double perovskite Sr₂InOsO₆, (001) slab, O termination above 2 Sr, from the bulk band edges by r2SCAN -> surface ionization energy 2.9 eV
MgB₄ in Pnma, No. 62, (210) slab by r2SCAN -> surface ionization energy 4.3 eV
GaP₃O₉ in P2₁/c, No. 14, (011) slab, a half layer of Ga₂O₆ termination above P, from the bulk band edges by r2SCAN -> surface ionization energy 8.7 eV
ZnNi₄O₅ in C2/m, No. 12, (010) slab, ZnNi₄O₅ termination above ZnNi₄O₅, from the bulk band edges by HSE06 -> surface ionization energy 6.0 eV
Al₃BNP₃ in Cm, No. 8, (010) slab, film thickness 3.5 Å by HSE12 -> surface ionization energy 6.5 eV
Cd2SSe in Pmmn, (100) surface, 7.8 Å film by rMS-RPBEl -> surface ionization energy 5.0 eV
KLi₂(OH)₃ in P2₁/m, No. 11, (001) slab, H termination above O, from the bulk band edges by HSE06 -> surface ionization energy 5.9 eV
C₂H₂F₃KO₄S in P2₁/c, No. 14, (101) slab, F (out of KHSF) termination above C (out of COF), a half layer of F, OF (out of COF), H, C, 2 O, O, KHSF, KHS (out of KHSF) and O, from the bulk band edges by HSE06 -> surface ionization energy 8.4 eV
NiPS₃ in C2/m, No. 12, (011) slab, S termination above S, NiP and S, from the bulk band edges by r2SCAN+rVV10 -> surface ionization energy 6.2 eV [lab value: NiPS3 (C2/m): surface ionisation energy = 6.2 eV (UV photoelectron spectroscopy)]
BaMn(PO4)F2 in P21/c, (12-1) surface, ending in F over F (out of OF), O, 2 Mn and O, from the bulk band edges by r2SCAN+U -> surface ionization energy 6.7 eV
Ca₂In₂S₅, sheet by HSE06+D3 -> ionization potential 6.2 eV
Gd₄VO₄Se₃ in P2/m, No. 10, (301̄) slab by r2SCAN -> surface ionization energy 3.8 eV
Bi2Pt2O7 in Fd-3m, (110) surface by r2SCAN -> surface ionization energy 5.0 eV
Ag₃VSe₃S in R3m, No. 160, (101̄1) slab, a half layer of Ag termination above Se, from the bulk band edges by HSE06 -> surface ionization energy 4.5 eV
ZrS₂, sheet by HISS -> ionization potential 7.6 eV
Ag₂CdSnSe₂S₂ in Fmm2, No. 42, (101) slab, Se₂S termination above 2 Ag, from the bulk band edges by HSE06 -> surface ionization energy 6.2 eV
ordered In₀.₂Ga₀.₈P₀.₂As₀.₈ in Imm2, No. 44, (100) slab, film thickness 8.1 Å by PBEsol+D3(BJ) -> surface ionization energy 4.9 eV
BaNiPdO₄ in Imma, No. 74, (101) slab, a half layer of Ni termination above Ba, from the bulk band edges by HSE06 -> surface ionization energy 2.6 eV
BeZn₂STe₂ in P6₃mc, No. 186, (101̄0) slab, film thickness 10.4 Å by HSE12+SOC -> surface ionization energy 5.6 eV
wurtzite-stannite Cu2CdGeS4 in Pmn21, (010) surface by r2SCAN -> surface ionization energy 5.2 eV
chalcopyrite ZnSiAs2 in I-42d, (101) surface, ending in half a plane of As over Zn, from the bulk band edges by r2SCAN -> surface ionization energy 4.8 eV
TlF, (010) film, around 9 angstroms thick, outermost thallium swapped out for cesium by HSE06 -> ionization potential 4.9 eV
K₂ZnCl₄ in Pna2₁, No. 33, (010) slab, K termination above 2 Cl, from the bulk band edges by HSE06 -> surface ionization energy 7.2 eV
AgTiO(PO4) in Pna21, (100) surface by r2SCAN -> surface ionization energy 7.6 eV